1. As2 Cs1 Np1 O8 (P3̄, #147): HSE06 hybrid DFT calculated lowest direct bandgap 3.24 eV
2. Cs1 Sc1 Se2 (R3̄m, #166): HSE06 hybrid DFT calculated lowest direct bandgap 2.93 eV, calculated band gap in the presence of spin-orbit coupling 2.00 eV, calculated direct gap E_g,dir with spin-orbit coupling included 2.77 eV
3. C1 Ca2 Mg2 N4 (P6₃/mmc, #194): HSE06 hybrid DFT calculated lowest direct bandgap 4.10 eV, density 2.68 g/cm3, signed distance to the hull of all other phases (positive above) 14 meV atom⁻¹
4. Ca1 H1 I1 S1 (P6₃mc, #186): HSE06 hybrid DFT calculated lowest direct bandgap 5.10 eV, calculated band gap in the presence of spin-orbit coupling 4.45 eV, calculated direct gap E_g,dir with spin-orbit coupling included 4.93 eV
5. O3 Rb2 Se1 (P321, #150): HSE06 hybrid DFT calculated lowest direct bandgap 5.88 eV, calculated band gap in the presence of spin-orbit coupling 5.66 eV
6. Am1 F10 K4 (C2/m, #12): HSE06 hybrid DFT calculated lowest direct bandgap 2.53 eV
7. Hg2Ni2OF6 (Fd-3m): HSE06 hybrid DFT calculated lowest direct bandgap 2.04 eV
8. Bi3 O6 Y1 (R3̄, #148): HSE06 hybrid DFT calculated lowest direct bandgap 3.62 eV, calculated band gap in the presence of spin-orbit coupling 3.21 eV
9. Na4 S1 Se1 (P4/mmm, #123): HSE06 hybrid DFT calculated lowest direct bandgap 3.20 eV, calculated band gap in the presence of spin-orbit coupling 3.11 eV
10. Mg3NiO4 (Pm-3m): HSE06 hybrid DFT calculated lowest direct bandgap 5.48 eV
11. O8 Sn1 Ta1 Ti2 (Cmmm, #65): HSE06 hybrid DFT calculated lowest direct bandgap 1.18 eV, calculated band gap in the presence of spin-orbit coupling 1.18 eV
12. quartz (silicon dioxide) (P3₂21, #154): HSE06 hybrid DFT calculated lowest direct bandgap 8.08 eV [experimental value: SiO2 (P42/mnm): optical gap 8.75 eV (single crystal, 290 K, optical absorption threshold)]
13. tetragonal barium molybdate(VI): HSE06 hybrid DFT calculated lowest direct bandgap 5.59 eV [experimental value: optical gap 4.5 eV (scheelite, powder, ball-milled 5 h at 500 rpm, crystallite size 24 nm, UV-Vis absorption)]
14. NbBr₄ (niobium(IV) bromide) (C2/m, #12): HSE06 hybrid DFT calculated lowest direct bandgap 1.80 eV, calculated band gap in the presence of spin-orbit coupling 1.75 eV
15. Ba3 Mg1 Sn2 (Ibam, #72): HSE06 hybrid DFT calculated lowest direct bandgap 0.56 eV, calculated band gap in the presence of spin-orbit coupling 0.55 eV, calculated direct gap E_g,dir with spin-orbit coupling included 0.55 eV
16. NaTiO(PO4) (Pna21): HSE06 hybrid DFT calculated lowest direct bandgap 5.04 eV, calculated band gap in the presence of spin-orbit coupling 5.03 eV
17. Ag1 Np3 O12 Rb2 (R3̄m, #166): HSE06 hybrid DFT calculated lowest direct bandgap 2.61 eV, calculated band gap in the presence of spin-orbit coupling 2.10 eV, calculated direct gap E_g,dir with spin-orbit coupling included 2.12 eV
18. Ag2 S3 Te1 (Cc, #9): HSE06 hybrid DFT calculated lowest direct bandgap 1.97 eV
19. AcGaNpO6 (P312): HSE06 hybrid DFT calculated lowest direct bandgap 3.67 eV
20. H6 K2 Rb1 Rh1 (Fm3̄m, #225): HSE06 hybrid DFT calculated lowest direct bandgap 4.73 eV, calculated band gap in the presence of spin-orbit coupling 4.60 eV, calculated direct gap E_g,dir with spin-orbit coupling included 4.61 eV
21. GdI4 (C2/m): HSE06 hybrid DFT calculated lowest direct bandgap 2.34 eV, calculated band gap in the presence of spin-orbit coupling 2.17 eV
22. orthorhombic ruthenium ditelluride: r2SCAN meta-GGA calculated lowest direct bandgap 1.26 eV, calculated band gap in the presence of spin-orbit coupling 0.46 eV [experimental value: RuTe2 (phase not stated): band gap 0.25 eV]
23. K2TlPaF8 (I-4m2): HSE06 hybrid DFT calculated lowest direct bandgap 4.54 eV, calculated band gap in the presence of spin-orbit coupling 4.30 eV, calculated direct gap E_g,dir with spin-orbit coupling included 4.33 eV
24. Al1 Pb2 S6 U1 (P2₁/c, #14): r2SCAN meta-GGA calculated lowest direct bandgap 1.18 eV, calculated band gap in the presence of spin-orbit coupling 0.90 eV
25. Ca2 Co1 O6 Sb1 (P2₁/m, #11): r2SCAN+U calculated lowest direct bandgap 1.88 eV, calculated band gap in the presence of spin-orbit coupling 1.86 eV
26. Cu2 La2 O5 (P1̄, #2): HSE06 hybrid DFT calculated lowest direct bandgap 2.71 eV
27. Bi2 Li3 Se6 Y1 (C2/m, #12): HSE06 hybrid DFT calculated lowest direct bandgap 2.52 eV, calculated band gap in the presence of spin-orbit coupling 1.59 eV, calculated direct gap E_g,dir with spin-orbit coupling included 1.99 eV
28. Al3 Ga1 N4 (Pm, #6): HSE06 hybrid DFT calculated lowest direct bandgap 4.93 eV, calculated band gap in the presence of spin-orbit coupling 4.92 eV [experimental value: Al0.75Ga0.25N (alloy, wurtzite, P63mc): band gap 5.25 eV (film, 300 K, deep-UV photoluminescence)]
29. At1 Ba8 Bi8 Cl39 (P1, #1): HSEsol calculated lowest direct bandgap 2.89 eV, density 4.13 g/cm3, signed distance to the hull of all other phases (positive above) 67 meV atom⁻¹
30. Ge1 In1 Na1 Te4 (I4̄, #82): HSE06 hybrid DFT calculated lowest direct bandgap 1.95 eV, calculated band gap in the presence of spin-orbit coupling 1.32 eV, calculated direct gap E_g,dir with spin-orbit coupling included 1.83 eV
31. AlSbO₄ (aluminium antimonate) (I4₁md, #109): HSE06 hybrid DFT calculated lowest direct bandgap 3.46 eV, calculated band gap in the presence of spin-orbit coupling 3.46 eV, calculated direct gap E_g,dir with spin-orbit coupling included 3.46 eV
32. Cl6 I5 Sb1 (P1̄, #2): HSE06 hybrid DFT calculated lowest direct bandgap 1.96 eV, calculated band gap in the presence of spin-orbit coupling 1.75 eV, calculated direct gap E_g,dir with spin-orbit coupling included 1.76 eV